First-principles data

Tl₂O₂ClI (Pmm2), +1.2% isotropic strain within the (001) plane
functional: rVV10
remark: without LO-TO splitting
top zone-centre optical mode: 489 cm-1

Ca5(PO4)3Br (P63/m)
functional: r²SCAN
remark: without LO-TO splitting
top zone-centre optical mode: 1141 cm-1

Ac₄O₂S₃F₂ (P3̄m1)
functional: r²SCAN
remark: without LO-TO splitting
top zone-centre optical mode: 460 cm-1

Mg₃K₂SiP₄ (C222)
functional: PET-OMat-S (machine-learned potential)
remark: without LO-TO splitting
top zone-centre optical mode: 415 cm-1

strontium platinum hydride Sr₂PtH₄ (I4/mmm), -1% isotropic strain within the (001) plane
functional: GGA-PBEsol
remark: without LO-TO splitting
top zone-centre optical mode: 1992 cm-1

ScLuAs₂O₈ (I4̄m2), [001], [100] shear strain component = +3%
functional: GGA-PBEsol
remark: without LO-TO splitting
top zone-centre optical mode: 887 cm-1

ScAgCd2 (Fm-3m), on the lattice of ScAgZn2
functional: SevenNet-l3i5 (machine-learned potential)
remark: without LO-TO splitting
top zone-centre optical mode: 209 cm-1

RuAgZn2 (P4/mmm)
functional: MACE-MPA-0 (machine-learned potential)
remark: without LO-TO splitting
top zone-centre optical mode: 201 cm-1

Pd2AuIn (P4/mmm)
functional: MACE-MPA-0 (machine-learned potential)
remark: without LO-TO splitting
top zone-centre optical mode: 164 cm-1

strontium magnesium hydride SrMg₂H₆ (P3̄1m), -2.25% isotropic strain within the (112̄0) plane
functional: PET-MAD-S 1.6 (machine-learned potential)
remark: without LO-TO splitting
top zone-centre optical mode: 1389 cm-1

tantalum niobium nitride TaNb₂N₃ (P4/mmm)
functional: optB86b-vdW
remark: without LO-TO splitting
top zone-centre optical mode: 558 cm-1

GaAlIn₂As₂Sb₂ (Pm), +3% isotropic strain within the (001) plane
functional: r²SCAN
remark: without LO-TO splitting
top zone-centre optical mode: 314 cm-1

magnesium zinc oxide Mg₅ZnO₆ (P3̄m1), external pressure of 10 GPa
functional: GGA-PBEsol
remark: without LO-TO splitting
top zone-centre optical mode: 717 cm-1

C2H3N3S (P21/c)
functional: r2SCAN+rVV10
remark: without LO-TO splitting
top zone-centre optical mode: 3355 cm-1

rhombohedral Bi2Se3 (R-3m), +2.4% uniaxial strain along [11-20]
functional: GFN1-xTB (tight binding)
remark: without LO-TO splitting
top zone-centre optical mode: 205 cm-1
lab value: unstrained Bi2Se3 (R-3m): highest zone-centre phonon = 172.5 cm⁻¹ (Raman)

barium lithium silicide BaLiSi (P6₃/mmc)
functional: BLYP
remark: without LO-TO splitting
top zone-centre optical mode: 281 cm-1

Ru2Ni2Co (Immm)
functional: r²SCAN
remark: without LO-TO splitting
top zone-centre optical mode: 248 cm-1

MnSn₂B₂O₆ (C2/m)
functional: r2SCAN+U+rVV10
remark: without LO-TO splitting
top zone-centre optical mode: 1295 cm-1

MnPd4 (I4/m)
functional: r²SCAN
remark: without LO-TO splitting
top zone-centre optical mode: 198 cm-1

Mo-Pt-Ni compound Mo₂PtNi (Pmm2)
functional: PET-OMat-S (machine-learned potential)
remark: without LO-TO splitting
top zone-centre optical mode: 221 cm-1

CO2 (P42/mnm), at 6 GPa
functional: rVV10
remark: without LO-TO splitting
top zone-centre optical mode: 2290 cm-1
lab value: CO2 (alpha-CO2 (cubic), Pa-3): highest zone-centre phonon = 2344 cm⁻¹ (film, 65 K, infrared transmission spectroscopy)

Sr-Ni-Au-Zn compound SrNiAuZn (R3m)
functional: GGA-PBEsol
remark: without LO-TO splitting
top zone-centre optical mode: 220 cm-1

sodium beryllium oxide Na₆Be₈O₁₁ (P1̄)
functional: r²SCAN
remark: without LO-TO splitting
top zone-centre optical mode: 1100 cm-1

GaMgPO (Pca2₁)
functional: r²SCAN
remark: without LO-TO splitting
top zone-centre optical mode: 467 cm-1